1. CeRuAsO in P4/nmm: PBEsol+SOC electronic density of states near the Fermi level (within about 0.2 eV) 1.338 states/eV per atom, largest local magnetic moment (spin contribution) 0.488 μ_B, maximum absolute site-resolved orbital moment m_orb 0.409 μ_B
2. CaAgIn in I4/mmm, on the lattice of CaMgIn: WC electronic density of states near the Fermi level (within about 0.2 eV) 0.611 states/eV per atom
3. MgRu2Ta in P4/mmm: WC electronic density of states near the Fermi level (within about 0.2 eV) 0.558 states/eV per atom, ⟨vF⟩ 4.678 10⁵ m/s
4. AgAl4 in C2/m: rVV10 electronic density of states near the Fermi level (within about 0.2 eV) 0.362 states/eV per atom
5. BaPdSb in P-6m2: AM05 electronic density of states near the Fermi level (within about 0.2 eV) 0.698 states/eV per atom, ⟨vF⟩ 4.210 10⁵ m/s
6. NiPt2Ru in Fm-3m: LDA (VWN) electronic density of states near the Fermi level (within about 0.2 eV) 1.422 states/eV per atom, ⟨vF⟩ 2.519 10⁵ m/s, near-EF spin polarization -15.07 %, largest local magnetic moment (spin contribution) 0.969 μ_B
7. gamma-CMo in P-6m2, +2% biaxial strain in the (0001) plane: TM electronic density of states near the Fermi level (within about 0.2 eV) 0.220 states/eV per atom, ⟨vF⟩ 5.493 10⁵ m/s, E_strained − E_unstrained 19.19 meV atom⁻¹, average in-plane normal stress (+ tensile, − compressive) 14.58 GPa
8. Fe3Pt in P2/m: rev-vdW-DF2 electronic density of states near the Fermi level (within about 0.2 eV) 0.799 states/eV per atom, ⟨vF⟩ 3.413 10⁵ m/s, near-EF spin polarization -47.83 %, largest local magnetic moment (spin contribution) 2.697 μ_B [experimental value: Fe3Pt (Pm-3m): ordered moment = 2.7 μB (for Fe)]
9. Co3Pd in Pmmn: PBEsol electronic density of states near the Fermi level (within about 0.2 eV) 0.709 states/eV per atom, near-EF spin polarization -57.82 %, Voigt–Reuss–Hill shear modulus 100.3 GPa, Hill-averaged Young's modulus 262.2 GPa, largest local magnetic moment (spin contribution) 1.791 μ_B, ν (Hill average) 0.307
10. AlCu6 in R-3: MS-PBEl electronic density of states near the Fermi level (within about 0.2 eV) 0.305 states/eV per atom
11. GaInNAs in Pmn21, -3% biaxial strain in the (001) plane: HSE06 electronic density of states near the Fermi level (within about 0.2 eV) 0.012 states/eV per atom, E_strained − E_unstrained 15.08 meV atom⁻¹, average in-plane normal stress (+ tensile, − compressive) -4.449 GPa
12. SrYMg4Pt2 in Amm2, +2% uniaxial strain along [100], other dimensions held: BEEF-vdW electronic density of states near the Fermi level (within about 0.2 eV) 0.580 states/eV per atom
13. PtSnTe6Zr in Cm: HSE06+D3(BJ) electronic density of states near the Fermi level (within about 0.2 eV) 0.119 states/eV per atom
14. CrB-type BTa, +1.5% shear strain between [100] and [010]: r2SCAN electronic density of states near the Fermi level (within about 0.2 eV) 0.201 states/eV per atom, ⟨vF⟩ 6.765 10⁵ m/s, E_strained − E_unstrained 1.941 meV atom⁻¹, σ_shear 3.723 GPa
15. IrAgCu2 in P2/m: LDA electronic density of states near the Fermi level (within about 0.2 eV) 0.672 states/eV per atom, ⟨vF⟩ 4.116 10⁵ m/s
16. Bi2SSc2Sr2 in I4/mmm: PBEsol electronic density of states near the Fermi level (within about 0.2 eV) 1.117 states/eV per atom, Voigt–Reuss–Hill shear modulus 26.96 GPa, Hill-averaged Young's modulus 68.32 GPa, C11 118.4 GPa, C12 24.37 GPa, C13 16.69 GPa